r2SCAN run on MgZr5N6 (C2/m) finished: states at the Fermi level = 0.26 per eV per atom
r2SCAN run on SrAlGe (P63/mmc) finished: mean interband ε2 from 800 to 2500 nm = 13
r²SCAN+rVV10 run on PdTe2Se4 (Cmmm) finished: permittivity at 633 nm (ε1) = -18, permittivity at 633 nm (ε2) = 14
HSE06 run on Na4UMo4O16 (I41/a) finished: calculated least direct gap = 3.02 eV
r2SCAN run on Y5Si3 (I4/mcm) finished: net moment = 0.1 μB per atom
r²SCAN+rVV10 run on LiHgSeI (Pmma) finished: energy of formation = -0.8 eV per atom
r²SCAN+rVV10 run on monolayer arsenene on ZrC(100) finished: unrelaxed work of separation = 0.565 J/m², spacing = 3.05 Å, work function of the contact = 4.04 eV, change of vacuum level on adding the sheet = 0.184 eV
r2SCAN run on Fe7Ir (Im-3m) finished: mean Bader charge (Fe) = 0.18 e, mean Bader charge (Ir) = -1.29 e
r2SCAN run on Sr5Al2Si2N8 (Pbcn) finished: electron mass (along a) = 1.3 m_e, electron mass (along c) = 1.6 m_e, electron mass (along b) = 1.8 m_e
r2SCAN run on Zr2TaSiC4 (P3m1), +1.5% (11-20) biaxial strain finished: density of states within about 0.2 eV of the Fermi level = 0.388 states/eV per atom, energy relative to the unstrained cell = 6.142 meV/atom, mean in-plane stress, positive in tension = 4.556 GPa
r2SCAN run on CsFeAlH6 (P312) finished: field gradient Vzz (Al) = 3.75 ×10²¹ V/m², field gradient's asymmetry (Al) = 0.00, quadrupole coupling size (Al) = 13.3 MHz, highest NQR line (Al) = 3.99 MHz, field gradient Vzz (H) = 0.88 ×10²¹ V/m², field gradient's asymmetry (H) = 0.89
r²SCAN+U run on Li5Fe2(CO3)2(PO4)2 (P1) finished: calculated band gap = 0.7 eV
r2SCAN run on cassiterite (SnO2), N–Nb complex (N_O–Nb_Sn) finished: binding energy (positive if they attract) (N_O(0) + Nb_Sn(+1) → N_O–Nb_Sn(+1)) = -0.15 eV, binding energy (positive if they attract) (N_O(-1) + Nb_Sn(+1) → N_O–Nb_Sn(0)) = 0.94 eV
HSE06 run on CdMnIn4S8 (P-4) finished: calculated band gap = 2.6 eV
r²SCAN with HSE06 band edges run on Mg2B2O5 (P-1), C on O's site, site 2i at 0.06 0.86 0.3, in the growth that favours it most (remark: further charges may be stable) finished: formation energy with Fermi level at valence band top (charge -2) = 12.44 eV
LDA run on CoPd3 (I4/mmm) finished: net moment = 0.7 μB per atom [measured: CoPd3 (alloy, Fm-3m): saturation moment per atom = 0.85 μB (magnetic induction)]